Calculated properties

cubic lanthanum oxide (Ia-3), conduction electrons by r2SCAN with spin–orbit coupling → maximum PF/τ at 600 K 7.5 ×10¹⁰ W/(m K² s), maximum PF/τ at 900 K 10 ×10¹⁰ W/(m K² s)
C10H7NO2 (P-1) by r2SCAN+rVV10 → ⟨V_Bader⟩(C) 9.7 Å³, ⟨V_Bader⟩(H) 6.1 Å³, ⟨V_Bader⟩(O) 16.8 Å³, ⟨V_Bader⟩(N) 15.5 Å³
rutile titanium dioxide (P4_2/mnm), point defect F_O by HSE (remark: sensitive to the host's soft mode) → (+1/0) charge transition level above the VBM 3.11 eV, (+1/0) charge transition level below the CBM 0.28 eV
Mg2ZnO3 (P-3m1), point defect Er_Zn, under the most favorable growth conditions for the defect by r2SCAN with HSE06 band edges → defect formation energy at mid-gap 0.26 eV
zinc chromite (Fd-3m) by PBE+U → spin moment per Cr atom 2.46 μB
Nd2Bi (I4/mmm) by r2SCAN+rVV10 → Re εr at 633 nm wavelength 7.2, ε″(633 nm) 12
UOF4 (R3m) by r²SCAN → mean Bader charge on uranium atoms 3.28 e, mean Bader charge on oxygen atoms -0.76 e, mean Bader charge on fluorine atoms -0.63 e
V4SiSe4S4(110) surface (F-43m), a half-occupied layer of Se2S2 termination above V, V2SiSe2S2, V and Se2S2 by r²SCAN → theoretical surface band gap 0.28 eV
Mg30NiAlO32 (P4/mmm) by r2SCAN+U → Ni 3d orbital occupancy per atom 8.9, band center ε_3d − E_VBM of occupied Ni states -1.68 eV, Al 3p orbital occupancy per atom 0.7, band center ε_3p − E_VBM of occupied Al states -7.37 eV, O 2p orbital occupancy per atom 5.5, band center ε_2p − E_VBM of occupied O states -5.62 eV
ordered Mg0.4Zn0.6Se0.2S0.8 (I-4m2), at a temperature of 300 K by r²SCAN → lattice thermal conductivity 13 W/mK, phonon thermal conductivity of the isotopically pure crystal 14 W/mK, κph with boundary scattering for 100 nm grains 6.5 W/mK, lattice thermal diffusivity 7.6 mm²/s, heat capacity at constant volume (Cv) 1.74 MJ/(m³ K), heat-capacity-weighted relative anharmonic linewidth (% of phonon frequency) 1.3
KPrP4O12 (C2/c) by r²SCAN → O 2p orbital occupancy per atom 5.0, band center ε_2p − E_VBM of occupied O states -2.80 eV
SeO2 (P42/mbc) by r2SCAN+rVV10 → average volume per atom 14.5 Å³ per atom [measured: volume 14.58 Å³/atom (139 K, diffraction)]
Zn2Fe3VO8 (C2/m) by r2SCAN+U → Zn-projected ⟨ωph⟩ 184 cm⁻¹, Fe-projected ⟨ωph⟩ 241 cm⁻¹, V-projected ⟨ωph⟩ 288 cm⁻¹, O-projected ⟨ωph⟩ 443 cm⁻¹
Fr2RbCrF6 (Fm-3m) by r2SCAN+U → spin splitting between the valence band edges 2.30 eV, opposite-spin conduction band edge above the CBM 0.81 eV
BaMgPtGe2 (I-4m2) by HSE → lowest optical phonon frequency at Γ (imaginary shown as negative) 60.72 cm⁻¹
Sr2SiF8 (C2/m) by r²SCAN → electron effective mass along the b axis 0.48 m0, electron effective mass along an axis tilted 13 degrees from [101] 0.61 m0, me* at 22° from c 0.68 m0